Calculated properties

cubic aluminium orthovanadate in F-43m, under biaxial strain of -2% in the (001) plane; DFT-r2SCAN; energy relative to the unstrained cell: 4.123 meV/atom; mean in-plane stress, positive in tension: -1.578 GPa
monoclinic AgV₂O₆ (silver vanadium oxide) in C2/c; DFT-r2SCAN; Neel temperature: 69 K; mean field temperature: 108 K; Curie Weiss temperature: -92 K; magnon bandwidth: 71 meV; fastest magnon speed: 31 km/s; slowest magnon speed: 24 km/s
tetragonal PbTe₂ (lead telluride) in I4/mcm; N12; density of states within about 0.2 eV of the Fermi level: 0.150 states/eV per atom
Ba2Sn3O8 in C2/m, interstitial H; DFT-HSE06 (remark: further charges may be stable); transition level above valence band (+1/0): 3.81 eV; transition level below conduction band (+1/0): 0.05 eV; transition level above valence band (0/-1): 3.85 eV; transition level below conduction band (0/-1): 0.01 eV
monoclinic TiW₂TaC₄ (titanium tungsten tantalum carbide) in C2/m; MACE-MPA-0 (machine-learned potential); volume: 11 Å³/atom
NbPd2 in Immm; DFT-r2SCAN; mean Bader basin volume (Nb): 13.5 Å³; mean Bader basin volume (Pd): 16.6 Å³
orthorhombic Ba₂FeF₆ (barium iron fluoride) in Cmce; r²SCAN+U; elastic constant (C44): 24.1 GPa; elastic constant (C55): 23.0 GPa; elastic constant (C66): 23.1 GPa
hexagonal SrAuAs (strontium gold arsenide) in P6₃/mmc; DFT-r2SCAN; field gradient Vzz (Sr): -0.49 ×10²¹ V/m²; field gradient's asymmetry (Sr): 0.00; quadrupole coupling size (Sr): 3.58 MHz; highest NQR line (Sr): 0.597 MHz; field gradient Vzz (As): -16.3 ×10²¹ V/m²; field gradient's asymmetry (As): 0.00
CoGe(110) on a Na₂Se(111) substrate; r²SCAN+rVV10 (remark: this method failed a lab check: work of separation); work of separation: 0.752 J/m²
trigonal KNaNpBr₆ (potassium sodium neptunium bromide) in P-31c; r²SCAN+U; energy above hull: 2 meV/atom; density: 3.86 g/cm³
CaSi/Si(111) contact, with interfacial Sb; r²SCAN with HSE06 band edges (remark: this method failed its lab check); electron barrier: 0.67 eV; hole barrier: 0.44 eV
monoclinic Ta₂SiTe₄ in P2₁/c; r²SCAN+rVV10 shifted to the HSE06 gap; refractive index at long wavelengths: 4.08; electronic permittivity: 16.6; refractive index at 589 nm: 4.26; birefringence at long wavelengths: 1.037; birefringence at 589 nm: 0.882; onset of direct absorption at 1 per μm: 0.64 eV
tetragonal Mn₂PaO₆ (manganese protactinium oxide) in I4/mmm; r²SCAN+U; absorption of a small sphere in water (400 to 700 nm): 9.3 μm²/μm³; absorption of a small sphere in water (700 to 1350 nm): 16 μm²/μm³
monoclinic C₄H₄N₂OS in P2₁/c; r²SCAN+rVV10; volume: 11 Å³/atom [measured: volume = 10.84 Å³/atom (100 K, diffraction)]
monoclinic RhTeCl in C2/m; HSE06+D3; lattice constant a: 13.11 Å; lattice constant b: 3.652 Å; lattice constant c: 6.635 Å; density: 6.305 g/cm³; mean distance to the nearest neighbour: 2.519 Å; β of the conventional cell: 118.1 ° [measured: b = 3.64 Å (X-ray diffraction, on the paper's own axes)]
trigonal SrScIO₆ in P-31c; DFT-r2SCAN; magnetic moment: 0.0 μB/atom
Zr2Ta2Au in I4/mmm; PET-OMAD-S (machine-learned potential); lowest optical phonon at the zone centre (negative if imaginary): 76.14 cm⁻¹
monoclinic AgGeAs in C2; r²SCAN+rVV10 (remark: without scattering by electrons; metallic, and in good metals electrons carry most of the heat; the lattice part leaves out scattering by electrons, so may be too high); lattice thermal conductivity along a at 300 K by the Boltzmann equation in r2SCAN: 4.84 W/(m K); lattice thermal conductivity along b at 300 K by the Boltzmann equation in r2SCAN: 8.40 W/(m K); lattice thermal conductivity along c at 300 K by the Boltzmann equation in r2SCAN: 9.98 W/(m K); mean lattice thermal conductivity with one isotope of each element at 300 K by the Boltzmann equation in r2SCAN: 7.47 W/(m K); lattice thermal conductivity in its best direction at 300 K by the Boltzmann equation in r2SCAN: 10.02 W/(m K)
tetragonal Li₂BaSnO₄ (lithium barium tin oxide) in I-42m; r²SCAN+D3(BJ); volume: 14 Å³/atom
RbCrSe2 in R3m; DFT-PBEsol; volume: 24 Å³/atom
tetragonal HoAu₂ intermetallic in I4/mmm, (110) face, outermost layer HoAu₂, subsurface HoAu₂; DFT-r2SCAN; surface energy: 1.1 J/m2
rhombohedral ordered Sn₀.₄Ge₀.₆S₀.₄Se₀.₆ in R3m; DFT-r2SCAN; lowest optical phonon at the zone centre (negative if imaginary): 33.23 cm⁻¹
monoclinic La₄Sb₂O in P2₁/m; r²SCAN+rVV10; volume: 30 Å³/atom
tetragonal Ti₃Ge (titanium germanide) in I4/mmm, Ga replacing Ge, 1 of 9 replaced; DFT-r2SCAN; lattice constant a: 3.872 Å; lattice constant c: 8.576 Å; mean distance from the doped site to its 12 nearest neighbours: 2.844 Å; change in volume per atom: 0.110 %